Within a learned potential, on a structure that the potential relaxed and DFT didn't, ScCu2Tl in Fm-3m is found to have a volume by a learned potential, on a structure that it relaxed and DFT didn't of 16.24 Å³ per atom, a formation energy by a learned potential, on a structure that it relaxed and DFT didn't of -0.225 eV per atom and an energy above rivals by a learned potential, on a structure that it relaxed and DFT didn't of 24 meV per atom. Within r2SCAN meta-GGA, KCdScTe3 in Cmcm is found to have a net magnetic moment of 0.0 μB/atom. GaP grown at 1000 °C (anion share 0.6) with Be at a doping level of 10^18.5 cm⁻³ was studied in HSE (33% exact exchange) defect energies in mass action, where its log10 of the holes per cm³ equals 18.41 and its supersaturation equals -0.337 eV. CoFe in Pm-3m was studied in r2SCAN meta-GGA, where its net magnetic moment equals 2.4 μB/atom. Experimentally, CoFe (Pm-3m) has a saturation moment per atom of 2.42 μB (magnetization). Within DFT (PBE), spinel Lu2MgS4 is found to have a shear modulus of 26.3 GPa and a Young's modulus of 69 GPa. Within DFT (PBEsol), CaNi2As2 in I4/mmm is found to have an elastic constant C33 of 156.0 GPa, an elastic constant C44 of 46.76 GPa, a Poisson's ratio (Hill average) of 0.304, a longitudinal speed of sound in a polycrystal of 4.996 km/s, a transverse speed of sound in a polycrystal of 2.653 km/s and an elastic Debye temperature of 350.0 K. NaCrO2(SO4) in P21/m was studied in r²SCAN+U, where its density equals 3.27 g/cm³. AlSb was studied in DFT (PBEsol), where its lattice constant a equals 6.168 Å, its density equals 4.209 g/cm³, its mean distance to the nearest neighbour equals 2.671 Å and its mean distance from Sb to its 4 nearest neighbours equals 2.671 Å. In the lab, AlSb (F-43m) shows a = 6.14 Å (zincblende, 298 K) and a density of 4.26 g/cm³ (cubic, 298 K). Within GLLB-SC, ordered In0.5Ga0.5N in P3m1 is found to have a mean electron effective mass of 0.10 m_e. ordered Zr0.5Ti0.5N in P-6m2 was studied in DFT (PBEsol), where its formation energy equals -1.8 eV/atom. Within r2SCAN meta-GGA, Nb3Ru5B2 in P4/mbm is found to have a density of 10.08 g/cm³, a cohesive energy of 6.83 eV/atom and a states at Fermi level of 0.20 per eV per atom. Within r2SCAN meta-GGA, TlAgS in P4/nmm is found to have a density of 7.95 g/cm³, an energy above competing phases of 23 meV/atom and a cohesive energy of 2.91 eV/atom. ZnFe3O2(PO4)2 in C2 was studied in r²SCAN+U, where its net magnetic moment equals 0.0 μB/atom. Within r2SCAN meta-GGA, Fe3NiAs4 in Pm is found to have a largest atomic moment of 2.16 μB, a magnetisation of 0.19 T and a size of the spin polarisation at Fermi level of 55 %. Within PBE+D3(BJ), β-H2CdO2 (remark: doubtful) is found to have a shortest distance from H to its first shell of neighbours of 0.983 Å and a longest distance from H to its first shell of neighbours of 0.983 Å. Within r2SCAN meta-GGA, CsTiF4 in Cmcm is found to have a calculated band gap of 1.1 eV.